Formula; Symmetry; System; measured; Method; Remark; Result
KAgFeCl5; C2/c; -; -; r²SCAN+U+rVV10; -; distance to the next valence band of its spin 0.02 eV
K3Mn2GeCl9; P-3m1; -; -; r²SCAN+U+rVV10 shifted to the HSE06 gap; -; "onset of direct absorption at 1 per μm 4.13 eV; theoretical onset above band gap 0.35 eV; onset of direct absorption at 10 per μm 4.26 eV; direct absorption at 589 nm 0.00 per μm; efficiency of an ideal solar cell 0.5 μm thick by direct absorption 0.0 %"
TaCuSi; Pnma; -; -; DFT-r2SCAN; -; formation energy -0.4 eV/atom
Li3PaO4; I4/mmm; -; -; DFT-r2SCAN; -; mean electron effective mass 19.00 m_e
Ag3ScZrTe5; P21/m; -; -; DFT-r2SCAN; -; volume 27 Å³/atom
Cs2Te5; Cmcm; -; -; r²SCAN+rVV10; -; "rms displacement along one axis at 298 K (Cs) 0.170 Å; rms displacement along one axis at 298 K (Te) 0.157 Å"
CsGaSe3; P21/c; substitutional F on the Se site (FSe), Wyck. 4e, frac. coords [0.5, 0.67, 0.69]; -; r²SCAN+rVV10 with HSE06 band edges; further charges may be stable; "zero phonon line (electron capture at charge +1) 1.48 eV; classical barrier to nonradiative capture (electron capture at charge +1) 0.04 eV"
CaZn2P2; P-3m1; -; volume 19.31 Å³/atom (diffraction); DFT-r2SCAN; -; volume 19 Å³/atom
Pt2RhTe6; C2/m; -; -; r²SCAN+rVV10; -; "electrons per atom (filled shells, Pt 5d) 8.9; band centre from the Fermi level (filled shells, Pt 5d) -4.12 eV; electrons per atom (filled shells, Rh 4d) 8.3; band centre from the Fermi level (filled shells, Rh 4d) -2.62 eV; electrons per atom (filled shells, Te 5s) 1.9; band centre from the Fermi level (filled shells, Te 5s) -11.55 eV"
GaAl5P3As3; Pmm2; -; -; DFT-r2SCAN; doubtful; mean electron effective mass 0.32 m_e
BaLa2In2Se7; Pbam; -; -; PBE+D3; -; theoretical band gap 0.7 eV
C16H13N3O4; P-1; -; -; r²SCAN+rVV10; -; "electrons per atom (filled shells, N 2p) 3.1; band centre from the valence band top (filled shells, N 2p) -5.54 eV"
LiNpO2(PO4); P-1; -; -; DFT-r2SCAN; -; formation energy -2.7 eV/atom
CuLa2N2; I4/mmm; -; -; DFT-PBEsol; -; "density of states within about 0.2 eV of the Fermi level 0.322 states/eV per atom; shear modulus (Hill average) 61.38 GPa; Young's modulus (Hill average) 156.0 GPa; elastic constant C11 190.2 GPa; elastic constant C12 89.40 GPa; elastic constant C13 53.97 GPa"
Tb2Co3Ge5; Ibam; -; -; DFT-r2SCAN; -; "plasma frequency 2.66 eV; rms Fermi velocity 3.01 ×10⁵ m/s; resistivity times mean free path 23.0 ×10⁻¹⁶ Ω m²; lowest plasma frequency 2.51 eV; highest plasma frequency 2.79 eV; resistivity times mean free path along best axis 22.2 ×10⁻¹⁶ Ω m²"
NpSe; Fm-3m; (110) surface, 10.1 Å film; -; DFT (LDA); -; "density of states within about 0.2 eV of the Fermi level 4.340 states/eV per atom; spin polarisation near the Fermi level 85.76 %; largest spin moment on one atom 4.142 μB"
baddeleyite-type hafnium oxide; -; substitutional Ba on the Hf site complexed with substitutional Ca on the Hf site (BaHf–CaHf); -; DFT-r2SCAN; -; metastable transition level above valence band (-3/-4) 1.61 eV
Ca5Sn4; C2/m; -; -; DFT-r2SCAN; -; "colour CIELAB (L*) 76; colour CIELAB (a*) -1; colour CIELAB (b*) -1; colour CIELAB (C*) 2"
Y4Rh7Sb6; Im-3m; -; -; DFT-r2SCAN; -; "mean Bader basin volume (Y) 14.7 Å³; mean Bader basin volume (Rh) 19.8 Å³; mean Bader basin volume (Sb) 22.9 Å³"
C23H32O6; P1; -; -; DFT-HSE06; -; theoretical band gap 4.8 eV
La3Mg7Ge4; C2/m; -; -; DFT-r2SCAN; -; "nearest neighbours (Mg–Ge) 2.71 Å; nearest neighbours (La–Ge) 3.25 Å"
Y2AlSb; Amm2; -; -; r²SCAN+rVV10; -; "field gradient Vzz (Al) -2.38 ×10²¹ V/m²; field gradient's asymmetry (Al) 0.44; quadrupole coupling size (Al) 8.45 MHz; highest NQR line (Al) 2.45 MHz; field gradient Vzz (Sb) -7.64 ×10²¹ V/m²; field gradient's asymmetry (Sb) 0.32"
RbLuO2; R-3m; Lu antisite on the Rb site (LuRb); -; r²SCAN with HSE06 band edges; -; "unpaired electrons (charge +2) 0.00; unpaired electrons (charge +1) 1"
KLi2LaSb2; P-3m1; -; -; r²SCAN+rVV10; -; volume 29 Å³/atom